Computed values

| formula | symmetry | system | theory | remark | volume [Å³ per atom] | lab value |
|---|---|---|---|---|---|---|
| Ga6P5Sb | #8 | - | GGA-PBEsol | - | 21.4 | - |
| ZrGdO4 | #55 | - | r2SCAN meta-GGA | - | 11.8 | - |
| Ag7Co | #225 | - | EAM (force field) | not the ground state | 16.4 | - |
| Y6LiS8 | #225 | - | r2SCAN meta-GGA | - | 22.0 | - |
| half-Heusler LiInGe | F-43m | no spin | r²SCAN+rVV10 | - | 20.8 | - |
| Pb2Si3 | #166 | - | GGA-PBEsol | - | 27.4 | - |
| AuBaSi | #198 | - | r2SCAN meta-GGA | - | 26.5 | - |
| SmIr2Si2 | P4/nmm | - | r2SCAN meta-GGA | - | 16.9 | - |
| PtAg3 | Pm-3m | - | SG4 | - | 16.1 | - |
| AgPdZr4 | #123 | - | r2SCAN meta-GGA | - | 20.7 | - |
| ordered Sr0.75Ca0.25Br2 | #166 | - | r²SCAN+rVV10 | - | 35.1 | - |
| GaZn8Pt6 | #148 | - | r2SCAN meta-GGA | - | 16.1 | - |
| NbTa4Ti3Gd4Ca3NaO28 | #1 | - | r2SCAN meta-GGA | - | 12.8 | - |
| Ga3Cu2La | #191 | +1.6% biaxial strain in the (10-10) plane | TM | - | 17.2 | - |
| ZnGeI4 | #63 | - | r2SCAN meta-GGA | - | 36.8 | - |
| CaK2Cl4 | #55 | - | r²SCAN+rVV10 | - | 28.9 | - |
| ordered MnHgS0.5Te1.5 | #160 | - | GGA-PBEsol | - | 29.9 | - |
| C3H9NO3S | #19 | - | r²SCAN+rVV10 | - | 8.2 | volume = 8.73 Å³/atom (295 K, diffraction) |
| Cs3Te2S | #189 | - | r²SCAN+rVV10 | - | 47.6 | - |
| ordered Mg0.5Cd0.5S | #1 | - | r2SCAN meta-GGA | - | 23.2 | - |
| ReTi2O6 | #136 | - | r2SCAN meta-GGA | - | 10.6 | - |
| AlPtY2 | #38 | - | PET-OMat-S (machine-learned potential) | doubtful: it relaxed to a cell whose proportions differ from the given one's by over 8% | 23.7 | - |
| barite-type potassium chlorate(VII) | - | - | r²SCAN+D3 | - | 14.5 | volume = 14.80 Å³/atom (120 K, diffraction) |
| ScBi2NaO6 | #146 | - | r2SCAN meta-GGA | - | 14.0 | - |
| InGa3PBi3 | #38 | - | r2SCAN meta-GGA | - | 30.4 | - |
| Ni4P3S5 | R3 | - | r2SCAN meta-GGA | - | 14.4 | - |
| BeZn3Cd2S4Se2 | P1 | - | GGA-PBEsol | - | 20.8 | - |
| RbNa2PS4 | #121 | - | r2SCAN meta-GGA | - | 25.9 | - |
| Tm2LaTl3Te6 | #12 | - | r²SCAN+rVV10 | - | 34.6 | - |
| BaK2Sb2 | #166 | - | HSE06+D3 | - | 35.1 | - |
| IrHfPtO6 | #31 | - | r2SCAN meta-GGA | - | 11.3 | - |
| Zr2HfSe3S3 | #1 | - | r²SCAN+D3(BJ) | - | 24.2 | - |